First-principles data

* Ba2MnS4 [Fmmm, #69]: GGA-PBEsol (remark: not the ground state) heat of formation -1.45 eV/atom
* GaIn4As3Bi2 [R3m, #160], constrained to the GaIn4As3Sb2 lattice: PET-MAD-S 1.6 (machine-learned potential) lowest optical-branch frequency at the BZ center (negative for an imaginary mode) 23.64 cm^-1
* Ti3GaC2 [P6_3/mmc, #194], at 600 kelvin: r2SCAN meta-GGA median mean free path of heat-carrying phonons 14 nm, median v_g of heat-carrying phonons 3.9 km/s, median relaxation time τ of the heat carriers 3.6 ps
* C7H12Li2O11S [P-1, #2]: r²SCAN+rVV10 elastic constant C24 -3.9 GPa, elastic constant C25 -3.2 GPa, elastic constant C26 14.5 GPa, elastic constant C34 2.0 GPa, elastic constant C35 -4.3 GPa, elastic constant C36 0.7 GPa
* Au2In2Sn [Cmcm, #63]: r2SCAN meta-GGA spectral extent of optical hyperbolicity 0.00 eV, average interband ε₂ between 800 and 2500 nm 44
* TiNi3Si2 [P-6m2, #187]: r2SCAN meta-GGA heat of formation -0.27 eV/atom
* La3Pd2Ge2 [Immm, #71]: GGA-PBEsol calculated bandgap energy 0.00 eV
* BaCaLa2Ru [P4/mmm, #123]: r2SCAN meta-GGA bulk modulus B_0 33 GPa
* beta-Cu3V2O8: PBEsol+U wavenumber ν̃ of the most intense IR line 678 cm^-1, intensity of the strongest infrared line 2684 km/mol, total IR intensity 11891 km/mol, highest infrared-active longitudinal optical mode frequency 933 cm^-1
* Ir3S8 [R-3, #148]: r2SCAN meta-GGA rms vibrational amplitude of iridium along a single axis at T = 0 K 0.026 Å, rms vibrational amplitude of sulfur along a single axis at T = 0 K 0.044 Å
* C17H17N3Zn [C2/c, #15]: r²SCAN+rVV10 shifted to the HSE06 gap calculated excess of the optical onset over the energy gap 0.02 eV, direct absorption edge (α = 10 μm⁻¹) 2.73 eV, direct-transition absorption coefficient α(589 nm) 0.00 per μm, maximum theoretical PV efficiency for a 0.5-micrometer-thick absorber (direct absorption only) 8.3 %
* AuGeTe [Pmn2_1, #31]: r²SCAN+rVV10 bulk interlayer spacing 8.39 Å, shortest interatomic distance between layers 4.03 Å
* Ca2Mo3O8 [P-1, #2]: r²SCAN+U bulk modulus B_0 124 GPa
* As2TeS2 [C2, #5]: r²SCAN+rVV10 crystallographic density D_x 4.52 g/cm^3, energy above the convex hull of competing phases 44 meV atom⁻¹, cohesive energy (E_coh) 3.04 eV/atom
* FeSc3O6 [Pna2_1, #33]: HSE06 hybrid DFT net magnetization 0.00 Bohr magnetons per atom
* ZrTiInN [P-3m1], (10-11) surface, ending in half a plane of N over In: r2SCAN meta-GGA mean of the two principal surface stresses (tension positive) 1.2 N/m
* ErRh3Si2 [P6/mmm, #191]: r2SCAN meta-GGA Er 5d orbital occupancy per atom 2.0, centre of gravity of the occupied Er 5d states with respect to the Fermi energy -2.92 eV, Rh 4d orbital occupancy per atom 8.4, centre of gravity of the occupied Rh 4d states with respect to the Fermi energy -3.25 eV, Si 3p orbital occupancy per atom 2.7, centre of gravity of the occupied Si 3p states with respect to the Fermi energy -4.45 eV
* ScNi2Ge3 [I4/mmm]: r2SCAN meta-GGA free-carrier plasma frequency 4.25 eV, v_F,rms 4.73 ×10⁵ m/s, product of resistivity and mean free path 13.7 ×10⁻¹⁶ Ω m², minimum plasma frequency 3.65 eV, maximum plasma energy ħω_p 4.52 eV, ρλ along the most favorable axis 12.0 ×10⁻¹⁶ Ω m²
* Mn3Sn [P6_3/mmc, #194]: vdW-DF-cx heat of formation 0.09 eV/atom
* amorphous Co55B19P18Zr8: r2SCAN meta-GGA (remark: a learned potential made the glass; this method failed its lab check) phonon contribution to the thermal conductivity at 300 K 0.72 W m⁻¹ K⁻¹
* zinc-blende MgTe, uniaxial [111] strain of -1.5%: revPBE0 calculated bandgap energy 3.98 eV [experimental value: unstrained MgTe (F-43m): band gap 3.5 eV (quoted in the Experimental column of Table 1)]
* Rb2Te3 [Pnma, #62], O atom occupying a Te lattice site, 4c lattice site at (0.24, 0.25, 0.78) in reduced coordinates: r²SCAN+rVV10 with HSE06 band edges (remark: further charges may be stable) ZPL energy for hole capture by the -2 charge state 0.99 eV, lattice relaxation energy for hole capture by the -2 charge state 0.37 eV, avg. phonon energy (h⁺ capture at q = -2) 10 meV, HR factor S, lower limit (h⁺ capture, charge state -2) 37.9, classical hole capture barrier (q = -2) 0.26 eV, vertical emission energy for radiative hole capture by the -2 state 0.62 eV
* Ca5AuSn4 [P4/mmm, #123]: r2SCAN meta-GGA free-carrier plasma frequency 5.41 eV, v_F,rms 9.06 ×10⁵ m/s, product of resistivity and mean free path 16.6 ×10⁻¹⁶ Ω m², minimum plasma frequency 2.19 eV, maximum plasma energy ħω_p 6.44 eV, ρλ along the most favorable axis 12.0 ×10⁻¹⁶ Ω m²
* Ca2NbN3 [C2/c, #15], N monovacancy, 8f site, fractional coordinates 0.14, 0.44, 0.06: r²SCAN with HSE06 band edges (remark: further charges may be stable) emission linewidth at 300 K for hole capture by the +1 charge state 0.46 eV